When IrGa3 (Imm2) is calculated with r²SCAN, the average volume per atom is 16.1 Å³/atom. When ScAl4Bi4 (Pm) is calculated with r2SCAN+rVV10, the average volume per atom is 25.6 Å³/atom. When BaIn2O4 (P21/c) is calculated with r2SCAN0, the average volume per atom is 14.5 Å³/atom. Measurements on it find a volume of 14.68 Å³/atom (diffraction). When SrPtAl (Pnma) is calculated with r²SCAN, the average volume per atom is 22.8 Å³/atom. When Mg3AuIn (Pm-3m) is calculated with r²SCAN, the average volume per atom is 20.5 Å³/atom. When NiIr14 (P42/mnm) is calculated with r²SCAN, the average volume per atom is 14.4 Å³/atom. When Ba2ZrF8 (Pnma) is calculated with r²SCAN, the average volume per atom is 14.7 Å³/atom. We ran r²SCAN on PbFCl-type EuOCl (P4/nmm) and found that its average volume per atom is 17.8 Å³/atom. As measured, it has a volume of 17.54 Å³/atom (diffraction). We ran r²SCAN on Sr2BeReN4 (P21/m) and found that its average volume per atom is 14.6 Å³/atom. When RhSn2 (I4/mcm) is calculated with r²SCAN, the average volume per atom is 19.7 Å³/atom. In the lab, it shows a volume of 19.37 Å³/atom (diffraction). We ran r²SCAN on Gd3Mg3CuIn2 (P-62m) and found that its average volume per atom is 24.6 Å³/atom. When GePb4C4Sn (I-4) is calculated with r²SCAN, the average volume per atom is 20.2 Å³/atom.